crystal & space group & case & theory & remark & result & measured \\
\hline
LaScB$_2$O$_6$ & R-3, rhombohedral & Sr incorporated on the La sublattice, 1 in every 4 substituted & r2SCAN+D3(BJ)-ATM & - & ΔE$_{sub}$ 4.0 eV & - \\
P41212 SiO2(001) on P21/m Zn3Mo2O9(10-2) & - & - & r2SCAN+rVV10 & - & closest atomic contact across the interface 1.63 Å & - \\
Na2Zn3(SeO3)4·2H2O & C2/c & - & r2SCAN+rVV10 & - & formation energy per atom -1.3 eV atom⁻¹ & - \\
Ta$_3$Mo$_2$Fe & P4/mmm, tetragonal & (110)-oriented surface, d$_{slab}$ = 8.9 Å & HISS & - & DOS near E$_F$ (about ±0.2 eV) 0.546 states/eV per atom; spin polarization near the Fermi level 1.94 %; highest spin magnetic moment among all atomic sites 2.806 μ_B & - \\
Ca$_2$HgNSb & P4/mmm, tetragonal & - & PET-OMAD-S (machine-learned potential) & without LO-TO splitting & top zone-centre optical mode 480 1/cm & - \\
Eu(OH)$_2$Cl & P2$_1$/m, monoclinic & - & DFT-r2SCAN & - & europium site moment 5.99 μ_B & - \\
Sc$_2$Rh$_4$Pt$_2$B & I4/mmm, tetragonal & - & r2SCAN+SOC & - & calculated bandgap 0.0 eV & - \\
PdPt$_{15}$Zn$_4$ & P4/mmm, tetragonal & - & DFT-r2SCAN & - & density of states at the Fermi level with spin-orbit coupling 0.85 per eV per atom & - \\
CaFeGe2O6 & C2/c & - & r2SCAN+U & - & formation energy per atom -2.2 eV atom⁻¹ & - \\
KSbSeS & C2, monoclinic & - & r2SCAN+rVV10 & - & electron effective mass at 6° from the a axis 0.35 mₑ; electron effective mass along b 0.37 mₑ; m$_e$* at 6° from the ab-plane normal 4.3 mₑ & - \\
C$_6$H$_6$N$_2$OS$_2$ & P2$_1$, monoclinic & 0.5 GPa & r2SCAN+D3(BJ)-ATM & - & mean atomic volume 11 A^3/atom & C6H6N2OS2 (P21) at ambient pressure: volume 11.79 Å³/atom (203 K, diffraction) \\
zinc-blende ZnS & F-43m & S vacancy & r2SCAN with HSE06 band edges & - & number of unpaired electrons in the +2 charge state 0.00; number of unpaired electrons in the 0 charge state 0.00; number of unpaired electrons in the -1 charge state 1; number of unpaired electrons in the -2 charge state 0.00 & - \\
AgLaBaCl6 & P-31c, #163 & - & r2SCAN+rVV10 & - & energy above the ground-state hull 118 meV per atom; atomization energy per atom 4.27 eV atom⁻¹; D$_{calc}$ 3.46 g cm⁻³ & - \\
C$_6$H$_8$N$_2$O$_2$ & P2$_1$/c, monoclinic & - & HSE06+BSE & - & electron–hole binding energy of the lowest direct excitonic state 1.604 eV; excitation energy of the lowest-lying bright excitonic state 2.428 eV & - \\
pyrochlore Lu$_2$V$_2$O$_7$ & - & - & r2SCAN+U & - & bulk modulus B$_0$ 219 GPa & - \\
Ti (10-10) (P6$_3$/mmc)/PbClF (001) (P4/nmm) interface & - & - & r2SCAN+rVV10 & - & closest atomic contact across the interface 2.40 Å; dipole potential step across the interface -1.21 eV & - \\
Mn$_3$FeCo$_4$ & P4/mmm, tetragonal & - & r2SCAN+DMFT at 600 K with a fixed double counting & - & DMFT-calculated visible light transmission (VLT) through a 10 nm metal layer 17 %; E$_g$ from paramagnetic DMFT optics 0.0 eV; conductivity spectral weight from 0 to 0.5 eV in DMFT, normalised to its band-theory value 42 %; DMFT-calculated linear absorption coefficient for 5000 nm light 30.2 per μm; reflectance at a wavelength of 5000 nm from dynamical mean-field theory 85 %; α$_{sol}$ (flat surface, DMFT) 30.4 % & - \\
Ag$_2$PdAlF$_6$ & P-1, triclinic & - & DFT-r2SCAN & - & shear modulus G 21.2 GPa; tensile modulus 57.9 GPa; Poisson's ratio σ 0.37; D$_{calc}$ 6.01 g cm⁻³; incompressibility K 68.3 GPa; universal anisotropic index 2.1 & - \\
Ca$_2$CdSnCl$_8$ & P2/m, monoclinic & - & r2SCAN+rVV10 & - & formation energy per atom -2.0 eV atom⁻¹ & - \\
PtCuAl & Ama2, orthorhombic & - & PET-MAD-S 1.6 (machine-learned potential) & - & lowest ω$_{opt}$(Γ) (< 0 if imaginary) 47.66 1/cm & - \\
calcium metavanadate & C2/m, monoclinic & 300 K & DFT-r2SCAN & - & lattice thermal conductivity κ$_L$ of an individual 100 nm crystallite along the a axis 2.0 W/m-K; intragranular κ$_{lat}$ along the b axis (grain size 100 nm) 5.8 W/m-K; phonon thermal conductivity in the c direction inside one 100 nm grain 2.8 W/m-K & - \\
Gd$_2$HgPb$_3$ & Cmmm, orthorhombic & 155Gd Mössbauer spectrum & DFT-r2SCAN & - & Gd IS (vs. SmPd$_3$ source) 0.59 mm/s; quadrupole coupling eQV_zz at the Gd site -1.04 mm/s; EFG tensor eigenvalue V$_{zz}$ for Gd -2.37 ×10²¹ V/m²; quadrupole asymmetry parameter for gadolinium 0.78 & - \\
bismite (bismuth trioxide) & - & - & DFT-r2SCAN & - & bulk modulus B$_0$ 55 GPa & bulk modulus 85.4 GPa (alpha, monoclinic, powder, 300 K, high-pressure synchrotron XRD) \\
HfCo$_2$P$_2$ & I4/mmm, tetragonal & - & DFT-r2SCAN & - & hafnium 5d density of states at the Fermi energy per eV per hafnium atom 0.34; cobalt 3d density of states at the Fermi energy per eV per cobalt atom 0.19; phosphorus 3p density of states at the Fermi energy per eV per phosphorus atom 0.044 & - \\
LaY$_7$O$_{12}$ & C2/c, monoclinic & (110)-oriented surface, outermost layer YO$_2$, subsurface O, from the bulk band edges & DFT-HSE06 & - & valence band maximum below the vacuum level 5.3 eV & - \\
Sr$_2$Cu$_3$InGa$_4$ & P-4m2, tetragonal & - & DFT-r2SCAN & - & spectral width of the indefinite-permittivity range 0.00 eV; average imaginary part of the interband relative permittivity (800–2500 nm) 33 & - \\
La$_2$NiAl$_4$Ge$_2$ & I4/mmm, tetragonal & (100) in-plane biaxial strain of -1.2% & PBEsol+DMFT & - & largest screened d-shell local moment in the paramagnetic phase 0.012 μ_B; max. d-shell μ$_{inst}$ 0.964 μ_B; effective mass enhancement 1.016 & - \\
Y$_2$MnO$_4$(AsO$_4$) & I-4m2, tetragonal & (110)-oriented surface, outermost layer 2 O, subsurface YMn, from the bulk band edges & DFT-HSE06 & - & valence band maximum below the vacuum level 8.1 eV & - \\
Ag$_2$PtCuAl$_2$ & C2, monoclinic & cell parameters taken from Ir$_2$PtCuAl$_2$ & DFT-PBEsol & - & calculated bandgap 0.0 eV & - \\
K3U2NpO9 & P-3m1 & - & r2SCAN+U & - & mean Bader atomic volume of potassium 18.4 Å3; mean Bader atomic volume of uranium 15.3 Å3; mean Bader atomic volume of neptunium 15.0 Å3; mean Bader atomic volume of oxygen 15.3 Å3 & - \\
TiTa2Au & P4mm & - & DFT-r2SCAN & - & EFG tensor eigenvalue V$_{zz}$ for Ti 0.96 ×10²¹ V/m²; quadrupole asymmetry parameter for titanium 0.00; absolute value of the nuclear quadrupole coupling constant of titanium 5.73 MHz; highest-frequency Ti NQR line 1.23 MHz & - \\
BaGaAs & P3m1, trigonal & - & MS2 & doubtful: the gap is so narrow that the bands may be crossed or inverted & calculated bandgap 0.1 eV & - \\